Benchmark for EuHg2 (P6/mmm)

Lattice constant c. Calculations give 3.49 Å with PBEsol. Measurements give 3.705 Å (AlB2 type).

Volume. Calculations give 26.56 Å³/atom with r2SCAN, 27.99 Å³/atom with MACE-MPA-0 (machine-learned potential) and 24.86 Å³/atom with PBEsol. In the lab it is 26.42 Å³/atom (diffraction).

Lattice constant a. Calculations give 4.968 Å with PBEsol. Experiment gives 4.97 Å (AlB2 type).